First-principles data

Calculations on ordered NbW0.8Mo0.2 [#123] with r2SCAN yield a volume per atom of 16.8 Å³/atom.
Calculations on Rb3Ni2Se4 [#5] with r2SCAN yield a volume per atom of 30.9 Å³/atom.
With r2SCAN, we obtain for Cu6TaNbSe8 [#115] a volume per atom of 22.7 Å³/atom.
With r2SCAN, we obtain for ZrCoSn [#189] a volume per atom of 17.6 Å³/atom. Experimentally, it has a volume of 17.48 Å³/atom (diffraction).
With r²SCAN+U, we obtain for KAgNiF6 [#216] a volume per atom of 14.5 Å³/atom.
With r²SCAN+rVV10, we obtain for Rb2NpO2Cl4 [#12] a volume per atom of 25.5 Å³/atom.
With MS2, we obtain for RhSn [Pm-3m] a volume per atom of 16.7 Å³/atom. In experiments on RhSn (P213), the volume is 16.90 Å³/atom (diffraction).
With r2SCAN, we obtain for LaPtGe [#187] a volume per atom of 23.0 Å³/atom.
With AM05, we obtain for AgCoZnGa [#216] a volume per atom of 13.4 Å³/atom.
Calculations on TiTaVCr3 [#160] with r2SCAN yield a volume per atom of 13.8 Å³/atom.
With WC, we obtain for Ti2FeRh [#225] a volume per atom of 13.7 Å³/atom.
Calculations on Pr2Zr2O5S2 [#139] (at 7.5 gigapascals) with r2SCAN (remark: doubtful: the cell isn't fully relaxed) yield a volume per atom of 16.7 Å³/atom.